DFT results

When TaTiB3 [Cmcm] is calculated with r²SCAN, the volume is 9.6 Å^3/atom. When C8H12CuN4O6V2 [P21/c] is calculated with r2SCAN+rVV10, the volume is 9.8 Å^3/atom. When TaNbSi2C4 [P3m1] is calculated with r²SCAN, the volume is 12.3 Å^3/atom. We ran r²SCAN on CsCl-type CdSc and found that its volume is 21.8 Å^3/atom. We ran r²SCAN on NiDy3Si2 [Pnma] and found that its volume is 21.6 Å^3/atom. We ran HSE on SnGe5C2 [R3m] (+1.5% biaxial strain in the (0001) plane) and found that its volume is 19.1 Å^3/atom. We ran r2SCAN+rVV10 on a chemically disordered alloy of AgGa(Te0.9S0.1)2 [I-42d] and found that its volume is 29.1 Å^3/atom. We ran r²SCAN on Ni2AgIn2 [P4/mbm] and found that its volume is 16.0 Å^3/atom. When Ga4Ni3CoGe4 [I-42m] (-1.2% uniaxial deformation along [110]) is calculated with PET-OMat-S (machine-learned potential), the volume is 14.8 Å^3/atom. When Ag2La2Sr [P4/mbm] is calculated with r²SCAN, the volume is 31.6 Å^3/atom. We ran r²SCAN on Au2Zr2Mg [P4/mbm] and found that its volume is 20.5 Å^3/atom. We ran r²SCAN on Sn3Si3N8 [C2] (+0.5% uniaxial deformation along [001]) and found that its volume is 12.1 Å^3/atom. We ran r²SCAN on La5Ni6In11 [Cmmm] and found that its volume is 22.0 Å^3/atom. We ran r²SCAN on RbAgS2O8 [P-1] and found that its volume is 14.8 Å^3/atom. As measured, Ag2Eu (Imma) has a volume of 24.21 Å³/atom (diffraction). When Ag2Eu [Imma] is calculated with r²SCAN, the volume is 24.2 Å^3/atom. We ran r²SCAN on CaAl2Sb2O7 [R32] and found that its volume is 15.2 Å^3/atom.